## copper magnesium molybdenum nitride (CuMgMo2N3) (P-3m1)
r²SCAN results
formation energy per atom: -0.69 eV atom⁻¹

## C15 ZrMo2 (Fd-3m)
PBE results
G_iso: 57.9 GPa
tensile modulus (isotropic): 157 GPa
Poisson's ratio of a randomly oriented polycrystal: 0.361
elastic tensor component C11: 255 GPa
elastic tensor component C12: 155 GPa
elastic tensor component C13: 155 GPa
experiment: shear modulus 66.1 GPa (longitudinal and transverse sound velocities)

## strontium silver aluminum germanide (SrAgAlGe2) (I-4m2)
r²SCAN results
g(E_F): 0.39 per eV per atom

## BaMgPF (P4/nmm)
an estimate of Ce³⁺'s light (r2SCAN+U ΔSCF and a learned potential's force constants, scaled to measurement) results
estimated Ce³⁺ 5d–4f photoluminescence (PL) energy: 2.81 eV

## VMo2 intermetallic (P-3m1)
PBEsol results
wavenumber of the lowest-lying optical phonon at the Brillouin zone centre (negative if imaginary): 223.0 cm^-1
ab-plane electron-phonon resistivity at 300 K: 5.351 μΩ·cm
phonon-induced electrical resistivity in the c direction at 300 K: 4.190 μΩ·cm
λ_ep: 0.247
electron MFP at 300 K: 15.79 nm

## Fe3Co (P4/mmm)
r²SCAN results
electric field gradient (EFG) V_zz at cobalt nuclei: 0.99 ×10²¹ V/m²
EFG asymmetry parameter η at the Co site: 0.00
Co quadrupolar coupling magnitude: 10.1 MHz
highest nuclear quadrupole resonance frequency of cobalt: 2.16 MHz

## Rb3TeF (Pm-3m)
r2SCAN+rVV10 results
linear pressure coefficient of E_g: 182 meV/GPa
calculated volumetric deformation potential of the energy gap: -4.10 eV
calculated V(∂E_g^dir/∂V): -4.10 eV
K: 22.5 GPa

## Hf2Au8Zn intermetallic (Immm), (010) surface, 9.8 Å thick film
PBEsol results
DOS near E_F (about ±0.2 eV): 0.417 states/eV per atom

## FeZrSbO6 (P312)
r2SCAN+U results
energy above the convex hull: 53 meV/atom
crystallographic density D_x: 5.82 g cm⁻³
formation energy per atom including spin-orbit coupling: -2.352 eV atom⁻¹

## InGa2BSb4 (Pm), +3% (001) biaxial strain, out-of-plane dimension fixed
HSE06 results
remark: doubtful: the average over energy may be far from the value at the Fermi level itself, and can even change the other way
DOS near E_F (about ±0.2 eV): 0.025 states/eV per atom

## palladium selenide (PdSe2) (R-3m)
r2SCAN+rVV10 results
Fermi-level DOS projected onto Pd 4d orbitals (per eV per Pd atom): 0.26
Fermi-level DOS projected onto Se 4p orbitals (per eV per Se atom): 0.33

## MoSeS (P-3m1), (0001) surface
r2SCAN+rVV10 results
E_surf: 0.19 J m-2

## YNi2Ga2 intermetallic (I4/mmm)
r²SCAN results
g(E_F): 0.61 per eV per atom

## strontium zirconium niobium oxide (Sr2ZrNbO6) (P4/mmm)
r²SCAN results
Drude plasma energy ħΩ_p: 2.68 eV
square root of the mean-square Fermi velocity: 5.36 ×10⁵ m/s
ρ_0λ product: 37.6 ×10⁻¹⁶ Ω m²
lowest free-carrier plasma energy: 0.29 eV
maximum Drude plasma frequency: 3.27 eV
ρλ product along the best axis: 25.2 ×10⁻¹⁶ Ω m²

## potassium uranium zirconium oxide (K3U2ZrO9) (P3m1)
r2SCAN+U results
valence-band separation E_v1 − E_v2 within the VBM spin channel: 1.11 eV
energy distance to the opposite-spin VBM: 1.07 eV

## TiZrSe2Te2 (C2/m)
HSE06+D3(BJ) results
formation energy per atom: -1.16 eV atom⁻¹

## vanadium telluride (VTe2) (P-3m1)
r2SCAN+D4 results
crystallographic density D_x: 6.48 g cm⁻³
formation energy with respect to competing phases: 100 meV/atom
DOS at E_F: 0.48 per eV per atom

## niobium arsenide (Nb4As3) (Cmcm)
r²SCAN results
net magnetic moment μ: 0.00 μB per atom

## strontium copper thorium selenide (Sr2Cu2ThSe5) (C2/m)
r2SCAN+rVV10 results
distance between the nearest copper and selenium atoms: 2.43 Å
distance between the nearest thorium and selenium atoms: 2.90 Å
distance between the nearest strontium and selenium atoms: 3.06 Å

## Ca2In intermetallic (Cmcm), at a pressure of 4.5 GPa
r²SCAN results
remark: doubtful: the cell's symmetry or starting geometry may have kept it from a lower structure
DOS near E_F (about ±0.2 eV): 0.616 states/eV per atom

## Li2Rh intermetallic (P6/mmm)
r²SCAN results
daylight transmittance of a 10 nm film: 19 %
width of the photon-energy range with hyperbolic dispersion: 1.17 eV
mean imaginary dielectric constant ε₂ due to interband transitions at wavelengths of 800 to 2500 nm: 12

## CuSeS (Pmn21)
r2SCAN+rVV10 results
volume: 17.7 Å³ per atom

## AgAuZnGeTe4 (I-4)
r²SCAN results
volume: 30.3 Å³ per atom

## MoS2 (P63/mmc), N migration by the interstitial mechanism, bulk 2H, charge -1
HSE06 results
ΔE_m for migration in the (0 0 1) plane: 2.40 eV

## triclinic SmBO3, (010) surface, O termination above O and SmB, from the bulk band edges
HSE06 results
remark: 4f levels left out
valence band maximum below the vacuum level: 8.39 eV

## Y7Cu16RhO32 (C2)
r2SCAN+U results
formation energy per atom: -1.77 eV atom⁻¹

## BaMgH3F (Cmcm)
r²SCAN results
formation energy per atom: -1.36 eV atom⁻¹

## C9H16N2O6 (Cc)
r2SCAN+rVV10 results
occupation n_2p per C atom: 2.6
occupied C 2p band center relative to the valence band maximum: -4.52 eV
occupation n_1s per H atom: 0.6
occupied H 1s band center relative to the valence band maximum: -5.25 eV
occupation n_2p per O atom: 4.7
occupied O 2p band center relative to the valence band maximum: -3.17 eV

## lanthanum cobalt iridium nitride (La2CoIrN) (P4/mmm)
r²SCAN results
bare intraband plasma frequency ħω_p: 3.02 eV
lowest principal unscreened plasma frequency: 2.04 eV
lowest bulk plasmon energy: 11.09 eV
α_s (opaque sample): 45 %
daylight transmittance of a 10 nm film: 22 %
width of the photon-energy range with hyperbolic dispersion: 0.00 eV

## ScOCl (Pmmn), F_O
r2SCAN+rVV10 with HSE06 band edges results
remark: further charges may be stable
ZPL energy for hole capture by the 0 charge state: 4.78 eV
Franck–Condon relaxation energy on hole trapping by the 0 charge state: 0.82 eV
mean phonon energy ħω for hole capture at q = 0: 58 meV
Huang–Rhys factor (lower bound) for hole capture in the 0 charge state: 14.2
classical barrier for nonradiative hole capture in charge state 0: 4.80 eV
vertical emission energy for radiative hole capture by the 0 state: 3.96 eV

## Co64Ta20Hf16 glass
r²SCAN results
remark: a learned potential made the glass; this method failed its lab check
lattice thermal conductivity at 300 K: 0.52 W/m·K

## SrRuAsF (P4/nmm)
r²SCAN results
bare intraband plasma frequency ħω_p: 2.45 eV
lowest principal unscreened plasma frequency: 0.11 eV
lowest bulk plasmon energy: 4.01 eV
above-plasmon transparency window width: 0.00 eV
α_s (opaque sample): 64 %
daylight transmittance of a 10 nm film: 29 %